Calculated properties

Yb₄OCl₆ [No. 186]
functional: r2SCAN
n(Yb 5d) per atom summed over filled states: 0.9
ytterbium 5d band centre (filled states only, valence band top at zero): -6.70 eV
n(Yb 4f) per atom summed over filled states: 13.9
ytterbium 4f band centre (filled states only, valence band top at zero): -0.17 eV
n(O 2p) per atom summed over filled states: 4.9
oxygen 2p band centre (filled states only, valence band top at zero): -5.34 eV

LaAl₂B₂₈ [No. 1]
functional: r2SCAN
45 component of the elastic stiffness tensor in Voigt notation: 13.6 GPa
46 component of the elastic stiffness tensor in Voigt notation: -3.6 GPa
56 component of the elastic stiffness tensor in Voigt notation: -0.4 GPa

CaBi₂HfO₆ [No. 146], lanthanum on the calcium site (La_Ca), Δμ at the growth limit of lowest defect ΔHf
functional: r²SCAN with HSE06 band edges
formation energy in the +1 charge state with the Fermi level at the valence band maximum: -1.61 eV
formation energy in the 0 charge state with the Fermi level at the valence band maximum: 1.65 eV
formation energy in the -1 charge state with the Fermi level at the valence band maximum: 4.62 eV

Sm3Ir2Si2 [Cmcm]
functional: r2SCAN
absorptive part of the interband relative permittivity at 0.5 eV: 35
absorptive part of the interband relative permittivity at 0.75 eV: 39
absorptive part of the interband relative permittivity at 1 eV: 27
absorptive part of the interband relative permittivity at 1.25 eV: 26
absorptive part of the interband relative permittivity at 1.5 eV: 24
absorptive part of the interband relative permittivity at 2 eV: 17

face-centered cubic Ba
functional: r2SCAN
V/N: 67.1 Å^3/atom
experimental value: Ba (Im-3m): volume 63.44 Å³/atom (300 K, diffraction)

Mn₃Fe₂V(PO₄)₆ [No. 1]
functional: r²SCAN+U
nearest-neighbour bond length d(P–O): 1.49 Å
nearest-neighbour bond length d(Mn–O): 1.85 Å
nearest-neighbour bond length d(V–O): 1.85 Å
nearest-neighbour bond length d(Fe–O): 2.02 Å

BaLaAgSe₂S [No. 63]
functional: r²SCAN+rVV10
mean on-site force constant Φii of Ag: 62 N/m
mean on-site force constant Φii of Ba: 58 N/m
mean on-site force constant Φii of La: 120 N/m
mean on-site force constant Φii of Se: 80 N/m
mean on-site force constant Φii of S: 96 N/m

Ba₂SrYO₄ [No. 10]
functional: r2SCAN
Ba 5d projected DOS at the Fermi level (states/eV per Ba atom): 0.66
Sr 4d projected DOS at the Fermi level (states/eV per Sr atom): 0.13
Y 4d projected DOS at the Fermi level (states/eV per Y atom): 0.16
O 2p projected DOS at the Fermi level (states/eV per O atom): 0.025

Fd3̄m lanthanum zirconate (110) on top of P2₁/m Bi₂In₄S₉(001)
functional: r²SCAN+rVV10
W_sep: 0.88 J/m2
shortest film–substrate distance: 2.09 Å
interfacial dipole: -1.44 eV

La₃Pt₃Ge [No. 2], neutral missing lanthanum atom (v_La) (7-fold site), supercell size: 28 atoms
functional: HSE06
density of states within about 0.4 eV of the Fermi energy: 0.548 states/eV per atom

Ba₂SrTaO₆ [No. 14]
functional: r2SCAN
11 component of the elastic stiffness tensor in Voigt notation: 163 GPa
12 component of the elastic stiffness tensor in Voigt notation: 96.6 GPa
13 component of the elastic stiffness tensor in Voigt notation: 71.9 GPa
22 component of the elastic stiffness tensor in Voigt notation: 143 GPa
23 component of the elastic stiffness tensor in Voigt notation: 54.8 GPa
33 component of the elastic stiffness tensor in Voigt notation: 180 GPa

Zr₈C₂N₃ [No. 12]
functional: r2SCAN
formation energy: -1.21 eV atom⁻¹

Sc2Ni2Pd [P4/mbm]
functional: r2SCAN
absorptive part of the interband relative permittivity at 0.5 eV: 73
absorptive part of the interband relative permittivity at 0.75 eV: 49
absorptive part of the interband relative permittivity at 1 eV: 34
absorptive part of the interband relative permittivity at 1.25 eV: 30
absorptive part of the interband relative permittivity at 1.5 eV: 31
absorptive part of the interband relative permittivity at 2 eV: 20

MgAl₂Te₂Se₂ [No. 1]
functional: r²SCAN+rVV10
average Bader charge of Mg: 1.62 e
average Bader charge of Al: 2.12 e
average Bader charge of Te: -1.40 e
average Bader charge of Se: -1.53 e

Ca₂Ni₃Ga₅ [No. 72]
functional: r2SCAN
average Bader charge of Ca: 1.36 e
average Bader charge of Ni: -0.60 e
average Bader charge of Ga: -0.18 e

HfTiMnRh [No. 99], neutral antisite rhodium on the hafnium sublattice (Rh_Hf), supercell size: 32 atoms
functional: r2SCAN
average outward movement of the atoms coordinating the defect site: -0.029 Å
max. displacement of host atoms: 0.126 Å

Cu₂MgF₈ [No. 14]
functional: r2SCAN
total magnetic moment per atom: 0.00 Bohr magnetons per atom

monolayer TiS3 on ZrSiSe
functional: r²SCAN+rVV10 with HSE06 band edges
remark: this method failed a lab check: a barrier's change between two contacts, against spectra
Schottky barrier Φn: 0.367 eV
Schottky barrier Φp: 0.748 eV

CaLaZn(100) surface [No. 107], 3.6 Å slab
functional: r2SCAN
remark: doubtful
density of states within about 0.2 eV of the Fermi energy: 1.251 states/eV per atom

BaZrO₃ [No. 140]
functional: r2SCAN
electron polaron coupling constant α: 2.29
polaron binding energy E_pol (electron): 164 meV
electron polaron mass: 0.91 mₑ
Fröhlich coupling constant α for holes: 4.13
polaronic binding energy of a hole: 305 meV
hole polaron effective mass: 5.1 mₑ

Y₂FeIr₄B₄ [No. 69], 193Ir nuclear gamma resonance (NGR) spectrum
functional: r2SCAN
mean isomer shift δ with respect to metallic iridium: 0.36 mm/s

Tb₁₅PdP₁₄(001) surface [No. 87]
functional: r2SCAN
surface energy γ: 0.82 J/m2

MgNi₆Ge₆ [No. 191]
functional: r2SCAN
Vzz at the Mg nucleus: -0.65 ×10²¹ V/m²
asymmetry parameter η of the Mg EFG tensor: 0.00
magnitude of CQ(Mg): 3.14 MHz
highest nuclear quadrupole resonance frequency of magnesium: 0.941 MHz
Vzz at the Ni nucleus: -2.79 ×10²¹ V/m²
asymmetry parameter η of the Ni EFG tensor: 0.57

hexagonal close-packed Ar
functional: PET-OMat-S+D3(BJ) (machine-learned potential)
V/N: 39.1 Å^3/atom

rhodium(001)/thorium dioxide (110) (fluorite type)
functional: r²SCAN+rVV10
interface spacing: 2.20 Å

half-Heusler HfRhAs [F-43m]
functional: r2SCAN
remark: signs depend on the cell's orientation
piezoelectric strain coefficient d14: 3.6 pC/N

K2Ni2(SO4)3 [P213]
functional: r²SCAN+U
shear modulus G: 40.3 GPa
tensile modulus: 101 GPa
negative ratio of transverse to axial strain: 0.25
theoretical density: 3.36 g/cc
B: 67.1 GPa
universal anisotropy index A^U: 0.03

BaSrMnWO₆ [No. 216]
functional: r²SCAN+U
Bader volume averaged over Ba sites: 21.3 Å3
Bader volume averaged over Sr sites: 17.1 Å3
Bader volume averaged over Mn sites: 9.2 Å3
Bader volume averaged over W sites: 8.3 Å3
Bader volume averaged over O sites: 13.2 Å3

Ca₂CoH₆ [No. 225]
functional: r2SCAN
maximum local magnetic moment: 0.52 μB
saturation magnetic polarisation Js: 0.00 T
magnitude of the spin polarization at the Fermi level: 0.00 %
magnetic energy difference ΔE = E_other − EFM (lowest-energy other order): -30 meV per magnetic atom

4H-SiC, chlorine–arsenic complex (Cl_C–As_Si)
functional: HSE06
remark: As_Si–Cl_C(+4) may not be converged
pair binding energy for Fermi energy at the valence band edge (positive means attraction): -2.07 eV

CaAu2Si [R-3m]
functional: r²SCAN+SOC
formation energy: -0.49 eV atom⁻¹

MgAgIn₂ [No. 166]
functional: r2SCAN
absorptive part of the interband relative permittivity at 0.5 eV: 136
absorptive part of the interband relative permittivity at 0.75 eV: 81
absorptive part of the interband relative permittivity at 1 eV: 61
absorptive part of the interband relative permittivity at 1.25 eV: 32
absorptive part of the interband relative permittivity at 1.5 eV: 31
absorptive part of the interband relative permittivity at 2 eV: 19